{"compound": "CeY₄N₅", "space_group": "I4/m", "method": "r2SCAN", "atomic volume [Å³/atom]": 15.0}
{"compound": "S", "space_group": "C2/c", "system": "under 6 GPa", "method": "HSE06+D3", "atomic volume [Å³/atom]": 19.6, "measured": "S (C2/c) at ambient pressure: volume = 24.55 Å³/atom (163 K, diffraction)"}
{"compound": "LaCuZnFeO₆", "space_group": "Pc", "method": "r2SCAN+U", "atomic volume [Å³/atom]": 11.1}
{"compound": "Mg2ZnCdSeTe3", "space_group": "Pm", "method": "MACE-MPA-0 (machine-learned potential)", "atomic volume [Å³/atom]": 32.1}
{"compound": "CoRuAl₂", "space_group": "P4/mmm", "method": "r2SCAN", "atomic volume [Å³/atom]": 12.5}
{"compound": "Ir₅Al₄Ge", "space_group": "P4/mmm", "system": "uniaxial [110] strain of -1%", "method": "MACE-MPA-0 (machine-learned potential)", "atomic volume [Å³/atom]": 13.9}
{"compound": "YPt₂Al₃", "space_group": "P6/mmm", "method": "TPSS", "atomic volume [Å³/atom]": 17.5}
{"compound": "CaFeIrGe2", "space_group": "I-4m2", "system": "-0.75% biaxial strain in the (100) plane", "method": "MACE-MPA-0 (machine-learned potential)", "atomic volume [Å³/atom]": 17.4}
{"compound": "ordered W₀.₅Mo₀.₅Ru", "space_group": "Cmmm", "method": "MS2", "atomic volume [Å³/atom]": 14.6}
{"compound": "In₄NAs₃", "space_group": "Pmm2", "method": "PBEsol", "atomic volume [Å³/atom]": 24.4}
{"compound": "ScZrRuCo", "space_group": "P4mm", "method": "HSE06", "atomic volume [Å³/atom]": 16.1}
{"compound": "CN", "space_group": "R3̄m", "method": "r2SCAN", "atomic volume [Å³/atom]": 11.5}